Calculated properties

compound & symmetry & system & lab value & functional & remark & result \\
\hline
calcium scandate & Pnma, No. 62 & - & volume = 11.80 Å³/atom (diffraction) & r2SCAN meta-GGA & - & mean atomic volume 11.7 Å3/atom \\
(LaxBi1−x)2Sn2O7 (x = 0.1) & Fd-3m, No. 227 & randomly mixed alloy & - & r2SCAN meta-GGA & The cell didn't keep the structure that is given, since the atoms of one kind of site moved 0.35 Å together, so its values are those of a distorted form & E_form -1.75 eV/atom \\
Ta2NbB6 & P6/mmm, No. 191 & - & - & r2SCAN meta-GGA & - & ħω_p 8.56 eV; root-mean-square Fermi velocity 8.98 ×10⁵ m/s; ρλ 6.29 ×10⁻¹⁶ Ω m²; minimum plasma energy ħω_p 8.46 eV; maximum plasma frequency 8.75 eV; product of resistivity and electron mean free path along the most favourable axis 6.16 ×10⁻¹⁶ Ω m² \\
Ag6Al5 & P1 & - & - & r2SCAN meta-GGA & - & ε2 at 3 eV excluding the intraband (Drude) term 9.7; ε2 at 5 eV excluding the intraband (Drude) term 3.4 \\
HfMn2Co2Zn & P-4m2, No. 115 & superlattice period 2 + 2 & - & GGA-PBEsol & - & E_form -0.16 eV/atom \\
Ba6Zn6ZrS14 & I4/mcm, No. 140 & - & - & r²SCAN+rVV10 & - & in-plane (ab) electron effective mass 3.8 m_e; effective electron mass in the c direction 0.72 m_e \\
CaZn & Cmcm, No. 63 & - & - & r2SCAN meta-GGA & - & resistivity at room temperature with current parallel to a 19 μΩ-cm; b-axis resistivity at room temperature 35 μΩ-cm; c-axis resistivity at room temperature 11 μΩ-cm \\
MgBr2/arsenene heterobilayer & - & - & - & r²SCAN+rVV10 with HSE06 band edges & this method failed a lab check: barrier for holes & VBM of arsenene relative to MgBr2 2.41 eV \\
AgVF5 & C2/c & - & - & r²SCAN+U & - & minimum vanadium–fluorine bond distance d_min 1.77 Å; minimum silver–fluorine bond distance d_min 2.40 Å \\
VAuAl(100) surface & P4/nmm, No. 129 & a half-occupied layer of VAuAl termination above VAuAl & - & r2SCAN meta-GGA & - & surface relaxation Δz of the outer Al atoms (relative to the slab center, outward positive) -0.30 Å; surface relaxation Δz of the outer V atoms (relative to the slab center, outward positive) -0.18 Å; surface relaxation Δz of the outer Au atoms (relative to the slab center, outward positive) -0.46 Å \\
SiC (110) [F-43m] covered by trigonal Se (10-10) & - & - & - & r²SCAN+rVV10 with HSE06 band edges & - & VBM of Se relative to SiC 0.70 eV; CBM of Se relative to SiC 0.05 eV \\
La6Zn5In & Cmmm, No. 65 & - & - & r2SCAN meta-GGA & - & R at λ = 450 nm 61 %; R at λ = 550 nm 62 %; R at λ = 633 nm 59 %; R at λ = 650 nm 59 % \\
orthorhombic YAlO3 (001) deposited on rhombohedral MgTiO3 (10-14), fit 2 & - & - & - & r²SCAN+rVV10 & - & work of separation 2.41 J/m^2; shortest interfacial contact distance 1.91 Å; potential step due to the interface dipole -0.265 eV \\
Ca5ZnO6 & C2/m, No. 12 & O_i center, in the growth environment that most promotes this defect & - & r²SCAN with HSE06 band edges & - & formation energy at the VBM for charge state +2 1.81 eV; formation energy at the VBM for charge state 0 1.87 eV; formation energy at the VBM for charge state -1 4.92 eV; formation energy at the VBM for charge state -2 8.12 eV \\
Sc2IrGe3 & Cm, No. 8 & - & - & r2SCAN meta-GGA & - & DOS(EF) (with SOC) 0.50 per eV per atom \\
MnCu4Au & Cmmm, No. 65 & - & - & r2SCAN meta-GGA & - & DOS(EF) (with SOC) 0.34 per eV per atom \\
ZnInGaGeN4 & Pm, No. 6 & - & - & GGA-PBEsol & without LO-TO splitting & highest phonon wavenumber at q = 0 (without LO–TO splitting) 722 cm⁻¹ \\
ScTi2N2 & C2/m & - & - & r2SCAN meta-GGA & - & net magnetic moment μ 0.00 μ_B/atom \\
Cs8Au3HBr4 & R-3m, No. 166 & - & - & r²SCAN+rVV10 & - & Vzz at the H nucleus 0.00 ×10²¹ V/m² \\
Ti6TaIr5 & Cmmm, No. 65 & - & - & r2SCAN meta-GGA & - & ħω_p 4.10 eV; root-mean-square Fermi velocity 4.63 ×10⁵ m/s; ρλ 14.1 ×10⁻¹⁶ Ω m²; minimum plasma energy ħω_p 3.21 eV; maximum plasma frequency 5.39 eV; product of resistivity and electron mean free path along the most favourable axis 8.12 ×10⁻¹⁶ Ω m² \\
Er7IrI12 & R-3, No. 148 & - & - & HSE06 hybrid DFT & 4f levels left out & calculated VBM–CBM gap 0.91 eV \\
CaYCuAg & F-43m & - & - & r2SCAN meta-GGA & - & R at λ = 450 nm 34 %; R at λ = 550 nm 45 %; R at λ = 633 nm 41 %; R at λ = 650 nm 44 % \\
Ba2OTe & Cmcm, No. 63 & - & - & r2SCAN meta-GGA & - & theoretical density 5.14 g/cc; cohesive energy of the solid 4.70 eV/atom \\
SnB2TiO6 & R-3, No. 148 & - & - & r2SCAN meta-GGA & - & lowest ω_opt(Γ) (< 0 if imaginary) -81.83 cm⁻¹; ε∞ (isotropic average) 5.332; direction-averaged n(0) 2.309; birefringence (ne − no) -0.055 \\